Calculated properties

Compound & Symmetry & System & experiment & Theory & Remark & Result \\
\hline
CH/ZrNI bilayer & - & - & - & r²SCAN+rVV10 & - & areal binding energy 14.0 meV/Å²; van der Waals gap 2.95 Å; interfacial dipole -0.00837 eV \\
yttrium oxide fluoride & P21/c, #14 & yttrium interstitial (Y_i) & - & DD-RSH-CAM & - & (-2/-3) level relative to the valence band maximum 8.27 eV; (-2/-3) level's depth below the conduction band minimum 0.34 eV \\
AlCu2GaO4 & P-3m1, #164 & - & - & r²SCAN + spin-orbit coupling & - & valence-band spin-splitting energy 0.00 meV; coefficient α of the SOC-induced valence-band spin splitting 0.00 eV Å; spin-splitting energy ΔE (CB) 0.00 meV; conduction band spin splitting parameter αc 0.00 eV Å \\
DyMn2Si2 & I4/mmm & - & - & DFT (r2SCAN) & - & total magnetic moment μ_tot excluding 4f electrons 0.00 μB per formula unit \\
CuSe3TeTl & Cmcm, #63 & - & - & r²SCAN+rVV10 & - & Tl 6s orbital occupancy per atom 1.9; occupied Tl 6s band center relative to the Fermi level -4.95 eV; Tl 6p orbital occupancy per atom 1.1; Cu 3d orbital occupancy per atom 9.7; occupied Cu 3d band center relative to the Fermi level -2.07 eV; Te 5s orbital occupancy per atom 1.9 \\
beta-GaSe & P63/mmc & - & GaSe (P-6m2): formation enthalpy -159 kJ/mol (298 K) & r²SCAN+D4 & - & formation energy -0.68 eV/atom \\
Ag2ZnSiO4 & Pc & -1% uniaxial strain along [001] & - & HSE12 & - & calculated minimum direct energy gap 2.801 eV; E_strain 0.340 meV/atom; uniaxial normal stress (compression negative) -0.798 GPa \\
Ca5Si2N6 & C2/m & (11-1) surface, ending in Ca (out of CaN) over N (out of CaN) and Si, from the bulk band edges & - & DFT (r2SCAN) & - & conduction band minimum below the vacuum level 0.03 eV \\
HfSSe & C2/m, #12 & ultrathin sheet, 5 layers thick & - & rVV10 & - & me* 0.36 m_e \\
As4Cu3PtSr2 & P-4m2, #115 & - & - & DFT (r2SCAN) & - & Re(ε) at 633 nm -1.1; optical dielectric constant (imaginary part, 633 nm) 6.1 \\
TiNb & Cmmm & - & - & MACE-MPA-0 (machine-learned potential) & doubtful: it relaxed to a cell whose proportions differ from the given one's by over 8% & formation energy 0.07 eV/atom \\
P41212 SiO2(100) on Fm-3m HfO2(110) & - & - & - & r²SCAN+rVV10 with HSE06 band edges & - & valence band offset (SiO2 relative to HfO2) -0.518 eV; conduction band offset (SiO2 relative to HfO2) 1.61 eV \\
Cr5MnTa6 & Immm, #71 & - & - & DFT (r2SCAN) & - & elastic tensor component C11 322 GPa; elastic tensor component C12 130 GPa; elastic tensor component C13 186 GPa; elastic tensor component C22 376 GPa; elastic tensor component C23 132 GPa; elastic tensor component C33 318 GPa \\
HHfISe & R3m, #160 & - & - & r²SCAN+rVV10 & - & unsigned quadrupole coupling constant (QCC) of H 0.037 MHz; highest zero-field quadrupole resonance frequency of the H nuclei 0.028 MHz; principal component of the electric field gradient at the selenium site -1.20 ×10²¹ V/m²; selenium electric field gradient (EFG) asymmetry parameter 0.00; principal component of the electric field gradient at the iodine site 13.5 ×10²¹ V/m²; iodine electric field gradient (EFG) asymmetry parameter 0.00 \\
CN3O2Sc6 & C2/m, #12 & - & - & DFT (r2SCAN) & - & elastic shear modulus 153 GPa; tensile modulus 366 GPa; negative ratio of transverse to axial strain 0.19; ρ 4.30 g/cc; hydrostatic bulk modulus 198 GPa; universal anisotropy factor AU 0.01 \\
Ag2Ca & Imma, #74 & neutral calcium-site vacancy (V_Ca), 24 atoms per supercell & - & r²SCAN+D4 & - & average DOS within approximately ±0.4 eV of the Fermi level 0.348 states/eV per atom \\
F-43m CuI (110)/P-4m2 CdZnTe2 (001) [zincblende (100)] & - & - & - & r²SCAN+rVV10 & - & work per unit area to separate the interface into two free surfaces 0.192 J/m²; minimum interfacial distance 2.60 Å; interfacial dipole 0.114 eV \\
Ag3LaMg2 & P4/mmm, #123 & - & - & DFT (r2SCAN) & - & worst-axis ρ0λ 17.8 ×10⁻¹⁶ Ω m² \\
Nb2Ru3Zn2 & C2/m, #12 & - & - & DFT (r2SCAN) & - & reflectance at 450 nm 58 %; reflectance at 550 nm 56 %; reflectance at 633 nm 57 %; reflectance at 650 nm 57 % \\
Bi2CaMg2 & P-3m1, #164 & bismuth-site vacancy (V_Bi) & - & r²SCAN+rVV10 with HSE06 band edges & - & ZPL energy for hole capture by the 0 charge state 0.74 eV; lattice reorganization energy λ (h⁺ capture, initial q = 0) 0.28 eV; average phonon energy for hole capture in charge state 0 19 meV; lower-bound estimate of the Huang–Rhys parameter S for hole trapping in charge state 0 14.5; classical activation barrier to radiationless hole capture at a centre of charge 0 0.19 eV; peak photon energy emitted if hole capture by the 0 charge state is radiative 0.46 eV \\
BaMgSc2 & Fm-3m, #225 & - & - & DFT (r2SCAN) & - & calculated band gap Eg 0.00 eV \\
CsTe5UZr & Pmma, #51 & - & - & HISS & doubtful & total magnetic moment per atom 0.30 μ_B/atom \\
Ga4B6O15 & R3 & at 600 K & - & DFT (r2SCAN) & - & κ_lat 3.6 W/(m K); κL (isotopically pure) 3.6 W/(m K); lattice thermal conductivity κL for 100 nm grains 2.8 W/(m K); thermal diffusivity α (lattice only) 1.1 mm²/s; CV per unit volume 3.20 MJ/(m³ K); heat-capacity-weighted anharmonic phonon linewidth as a percentage of frequency 3.0 \\
K4PtP2S8 & P-1 & - & - & r²SCAN+rVV10 & - & K 3p orbital occupancy per atom 6.0; K 3p-band center vs. VBM (occupied states) -13.18 eV; Pt 5d orbital occupancy per atom 8.7; Pt 5d-band center vs. VBM (occupied states) -2.28 eV; P 3p orbital occupancy per atom 2.8; S 3p orbital occupancy per atom 4.7 \\